BiMn2O2(AsO4) in Pnma, orthorhombic by r2SCAN+U -> net spin moment 0.0 μ_B/atom
La4Ti3O12(0001) (R-3)/Nb2O5(100) (C2/c) junction by r2SCAN+rVV10 -> work of separation (WoS) 1.14 J m-2, smallest cross-interface atomic separation 1.91 Å, potential step due to the interface dipole -1.89 eV
Co3Rh2Ir4 in C2/m, monoclinic by r2SCAN -> cobalt 3d density of states at the Fermi energy per eV per cobalt atom 1.09, rhodium 4d density of states at the Fermi energy per eV per rhodium atom 0.91, iridium 5d density of states at the Fermi energy per eV per iridium atom 0.77
ullmannite-type NiSbSe by r2SCAN -> main component Vzz of the EFG tensor at Ni -1.02 ×10²¹ V/m², nickel electric field gradient (EFG) asymmetry parameter 0.00, absolute value of the nuclear quadrupole coupling constant of nickel 3.98 MHz, highest Ni NQR frequency 1.99 MHz, main component Vzz of the EFG tensor at Sb 30.1 ×10²¹ V/m², antimony electric field gradient (EFG) asymmetry parameter 0.00
Zr4Co7Ga6 in Im-3m by r2SCAN -> volume 15 Å³ per atom
FePd(001) (P4/mmm)/Hf2Si(101) (I4/mcm) junction by r2SCAN+rVV10 -> work of separation (WoS) 4.09 J m-2, smallest cross-interface atomic separation 2.38 Å, contact potential Vc 1.18 eV
Bi2Cu2O2SeS in P4mm, tetragonal by r2SCAN -> single-crystal elastic constant C11 160 GPa, single-crystal elastic constant C12 65.6 GPa, single-crystal elastic constant C13 62.5 GPa, single-crystal elastic constant C33 109 GPa, single-crystal elastic constant C44 28.3 GPa, single-crystal elastic constant C66 46.3 GPa
Zn4MnSe5 in Cm, monoclinic, T = 300 K by r2SCAN -> lattice thermal conductivity κL 12 W/m·K, monoisotopic lattice thermal conductivity 13 W/m·K, κL at 100 nm grain size 5.7 W/m·K, lattice thermal diffusivity αL 7.4 mm²/s, CV per unit volume 1.70 MJ/(m³ K), heat-capacity-weighted mean anharmonic linewidth relative to frequency (%) 1.0
FePtInO6 in P42nm by r2SCAN+U -> G-modulus 61.5 GPa, Young's modulus (Y) 166 GPa, lateral contraction ratio ν 0.35, mass density 7.44 g/cm3, bulk modulus B 178 GPa, elastic anisotropy index Aᵁ 3.9
CaSc2TiO6 in R3, electrons by HSE06 with spin–orbit coupling (remark: The electrons are so heavy that they may hop rather than move in bands, which the calculation assumes) -> S at carrier concentration 1e+18 cm⁻³ and T = 900 K -908 uV/K, S at carrier concentration 1e+19 cm⁻³ and T = 900 K -710 uV/K, S at carrier concentration 1e+20 cm⁻³ and T = 900 K -511 uV/K, S at carrier concentration 1e+21 cm⁻³ and T = 900 K -311 uV/K
HfSe2 monolayer/TiC(100) by r2SCAN+rVV10 -> unrelaxed work of separation W_sep 0.402 J m-2, out-of-plane spacing between the 2D layer and the electrode 3.161 Å, WF of the contact 4.701 eV, vacuum level shift on adding the 2D layer 0.286 eV
CsAu2AsSe4 in I222, orthorhombic by r2SCAN+rVV10 -> distance between the nearest arsenic and selenium atoms 2.36 Å, distance between the nearest gold and selenium atoms 2.42 Å, distance between the nearest cesium and selenium atoms 3.67 Å
YPd4P2 in Cmmm, orthorhombic by r2SCAN -> imaginary dielectric function ε2 (interband only) at 3 eV 11, imaginary dielectric function ε2 (interband only) at 5 eV 5.2
CrGeSe3 in R-3, rhombohedral by r2SCAN+rVV10 -> energy above the convex hull 0.0 meV atom⁻¹, atomisation energy per atom 3.76 eV atom⁻¹, mass density 5.34 g/cm3
Ba6P3ICl2 in C2/m, monoclinic by r2SCAN+rVV10 -> theoretical smallest direct gap including spin–orbit coupling (SOC) 1.33 eV
Al2(CN2)3 in R-3c by r2SCAN with HSE06 band edges -> p-type Fermi-level pinning energy relative to the valence band maximum 1.07 eV, n-type doping limit below the CBM 0.42 eV
TiO in P-62m by GFN1-xTB (tight binding) -> volume 10 Å³ per atom; vs measured: TiO (Fm-3m): volume = 9.89 Å³/atom (diffraction)
BaMoS3 in P21/c, monoclinic by r2SCAN -> mass density 4.74 g/cm3
beta-ZrNI by r2SCAN+rVV10 shifted to the HSE06 gap -> theoretical excess of the optical onset over the energy gap 1.40 eV, direct optical absorption onset E_onset at 10 μm⁻¹ 3.12 eV, optical absorption coefficient for vertical transitions at a wavelength of 589 nm 0.00 per μm, ideal solar conversion efficiency of a 0.5 micron thick PV cell without phonon-assisted absorption 2.9 %
KYCuBr6 in C2, monoclinic by r2SCAN+rVV10 shifted to the HSE06 gap -> theoretical excess of the optical onset over the energy gap 0.08 eV, direct optical absorption onset E_onset at 10 μm⁻¹ 2.91 eV, optical absorption coefficient for vertical transitions at a wavelength of 589 nm 0.00 per μm, ideal solar conversion efficiency of a 0.5 micron thick PV cell without phonon-assisted absorption 14.0 %
CaMg2Pd9 in P4/mmm by r2SCAN -> reflectance at a wavelength of 450 nm 55 %, reflectance at a wavelength of 550 nm 56 %, reflectance at a wavelength of 633 nm 54 %, reflectance at a wavelength of 650 nm 55 %
CaLa2Ag9 in R-3m by r2SCAN -> imaginary dielectric function ε2 (interband only) at 3 eV 4.9, imaginary dielectric function ε2 (interband only) at 5 eV 5.2
ZnIn2SnO6 in R-3, rhombohedral by vdW-DF (remark: doubtful: it includes the strain energy of another functional's geometry) -> E_form -1.5 eV atom⁻¹
Ca5Si2N6 in C2/m, monoclinic by r2SCAN -> compression modulus 104 GPa
CoMnWO6 in P-31c, trigonal, T = 300 K by r2SCAN+U -> Λ_median of heat-carrying phonons 59 nm, median speed of heat-carrying phonons 3.0 km s⁻¹, τ_median of heat-conducting phonons 14 ps
Hf4IrCu3 in Pmmm, orthorhombic by r2SCAN -> density of states at the Fermi level 0.88 per eV per atom
amorphous SiO2-SrO (molar ratio 86:14) by a learned potential -> ρ 2.536 g/cm3, total atomic number density 65.988 atoms/nm³, average cation coordination number 4.357
Rb2FeO4 in Pnma, orthorhombic by r2SCAN+U -> mass density 3.78 g/cm3
Ra4S3O in C2/m, monoclinic by r2SCAN+rVV10 -> volume 32 Å³ per atom
Ta3O7F in Cmmm, orthorhombic, (131)-oriented surface, terminated by half a layer of OF over 2 O, from the bulk band edges by r2SCAN -> surface ionization potential 8.6 eV
CsCl-type HfRh by r2SCAN -> volume 17 Å³ per atom; vs measured: volume = 16.80 Å³/atom (diffraction)
InGa2P2As in Cm, monoclinic by PBEsol (remark: doubtful) -> static dielectric constant 14